Simulation summary

compound  space group  case  experiment  method  remark  result
KNa2InF6  R3  -  -  DFT-r2SCAN  -  hole effective mass in the ab plane 36 m0
Mg6GaBi  Amm2  -  -  DFT-r2SCAN  -  Bi quadrupolar coupling magnitude 149 MHz; highest NQR transition frequency for Bi 24.1 MHz
ErFe2Co2B  Cmm2  -  -  DFT-r2SCAN  -  bulk modulus K 156 GPa
α-aluminum oxide  -  complex formed by zinc incorporated on the aluminum sublattice and an aluminum-site vacancy  -  DFT-r2SCAN  Zn_Al–v_Al(-4) may not be converged; Zn_Al–v_Al can rearrange into a lower defect  (4−/3−) transition level above the valence band 2.04 eV
Sc2P  Pnma  -  -  DFT-r2SCAN  -  D(EF) 0.67 per eV per atom
YPSe3S  P-1  at 300 K  -  r2SCAN+rVV10  -  median mean free path Λ of thermal energy carriers 13 nm; median group velocity vg of the heat carriers 1.8 km/s; median relaxation time of heat-carrying phonons 7.1 ps
Ni2AgCuAl6  P3m1  neutral aluminum-site vacancy (next to 1 Ag, 6 Al and 4 Ni), 40 atoms per supercell  -  WC  -  near-Fermi-level density of states (DOS, window half-width ≈ 0.4 eV) 0.223 states/eV per atom
tetragonal lanthanum vanadate  -  potassium incorporated on the vanadium sublattice, 1 out of 6  -  DFT-r2SCAN  -  cell parameter a 7.604 angstrom; unit-cell edge length c 6.689 angstrom; average nearest-neighbor distance at the 4-coordinate dopant site 2.306 angstrom; ΔV/V (per-atom volumes) 6.003 %
UCoGa  P-62m  -  -  DFT-r2SCAN  doubtful  E_f -0.33 eV per atom
NbBO4  I-4  -  -  DFT-HSE06  -  computed min. direct gap 6.21 eV; computed fundamental gap including spin–orbit effects 6.03 eV
CsTl2VCl6  R-3  -  -  r2SCAN+U+rVV10  -  net magnetization 0.20 μB/atom
B11 TiAu  -  -  -  PBEsol+SOC  -  energy of the highest-frequency phonon mode 36 meV
Hg0.625Cd0.375S0.125Se0.875/Zn0.625Mg0.375Se0.25Te0.75, strained to GaSb (001)  -  -  -  HSE06+SOC  -  electron barrier from Hg0.625Cd0.375S0.125Se0.875 into Zn0.625Mg0.375Se0.25Te0.75 1.840 eV; hole barrier from Hg0.625Cd0.375S0.125Se0.875 into Zn0.625Mg0.375Se0.25Te0.75 -0.078 eV; computed band gap Eg of Hg0.625Cd0.375S0.125Se0.875 0.367 eV; computed band gap Eg of Zn0.625Mg0.375Se0.25Te0.75 2.128 eV
Y5Bi3S  P6_3/mcm  -  -  r2SCAN+rVV10  -  d ln M/d ln V 1.37; bulk modulus −V(∂P/∂V) 71.5 GPa
MgTiNi2Sb2  I-42d  -  -  DFT-r2SCAN  -  phonon free energy at 50 K 36 meV per atom; phonon free energy at 100 K 34 meV per atom; phonon free energy at 200 K 19 meV per atom; phonon free energy at 298 K -6 meV per atom; phonon free energy at 600 K -126 meV per atom; phonon free energy at 1000 K -344 meV per atom
Cu3O2F2  P2_1/c  -  -  DFT-r2SCAN  -  specific heat cv at 298 K 0.551 kJ/(kg K)
Li2ZnSn2  I4_1/amd  -  -  DFT-r2SCAN  -  Sn-site field-gradient asymmetry parameter 0.92
Cs4Rb2SbAs  P-6m2  -  -  DFT-HSE06  -  computed band gap Eg 0.56 eV
Pd8Tl  I4/mmm  -  -  MACE-MPA-0 (machine-learned potential)  without LO-TO splitting  highest optical phonon frequency at Γ 170 cm⁻¹
Ti4Rh2In5  P2/m  -  -  DFT-r2SCAN  -  atomic volume 18.7 Å3/atom
C5H4NBr3  C2/m  -  -  r2SCAN+rVV10  -  bandgap pressure coefficient αP -96.0 meV/GPa; computed dE_g/d ln V 1.17 eV; computed slope of the minimum direct gap vs. ln(V/V0) 0.62 eV; bulk modulus −V(∂P/∂V) 12.2 GPa
Ba2Eu2ZnPtO8  Pnma  -  volume = 14.32 Å³/atom (diffraction)  DFT-r2SCAN  -  atomic volume 14.3 Å3/atom
ordered BaTe0.8Se0.2  Immm  -  -  r2SCAN+rVV10  -  Ba 5p PDOS per atom integrated over occupied states 6.0; band center ε_5p − E_VBM of occupied Ba states -12.49 eV; Te 5s PDOS per atom integrated over occupied states 1.9; band center ε_5s − E_VBM of occupied Te states -9.27 eV; Te 5p PDOS per atom integrated over occupied states 5.4; band center ε_5p − E_VBM of occupied Te states -0.96 eV
NaRhCl6  R-3  -  -  DFT-r2SCAN  -  atomic volume 23.2 Å3/atom
MgZrN2  R-3m  -  -  DFT-r2SCAN  -  highest zone-center phonon frequency of the computed cell 641.7 cm⁻¹
AlHf3N2  P6_3/mmc  -  -  DFT-r2SCAN  -  calculated density 11.47 g/cm³; energy relative to competing phases 31 meV per atom; E_coh 6.79 eV per atom; density of states at the Fermi energy 0.28 per eV per atom
1T-NbTe2  P-3m1  -  -  r2SCAN+D4  the magnetic order is undecided  maximum local magnetic moment 0.23 Bohr magnetons; μ_0M_s 0.00 T; modulus of the electron spin polarization P(EF) 0.00 %; energy of the lowest non-ferromagnetic order relative to the ferromagnetic state -2 meV per magnetic atom
Cs2Ag2ZrS4  C222  -  -  r2SCAN+rVV10  -  energy above the convex hull 3 meV per atom; E_coh 4.14 eV per atom; calculated density 4.53 g/cm³
MgNiIn  Pnma  -  -  DFT-r2SCAN  -  L* value 77; redness (a*) 5; CIE b* 8; chroma in the CIE L*a*b* colour space 10
LiTa3O8(010) surface  C2/c  outermost layer 2 O, subsurface 2 O and 2 Ta  -  DFT-r2SCAN  -  computed forbidden gap width at the crystal surface 3.54 eV
Lu2NiGeO6  R-3  -  -  r2SCAN+U  -  electron effective mass in the ab plane 3.9 m0; c-axis electron effective mass 4.2 m0
YMgAlSe4  Imma  vanadium incorporated on the magnesium sublattice  -  DFT-HSE06  -  (0/+) donor level above the valence band 0.69 eV; (0/+) donor level below the conduction band 0.71 eV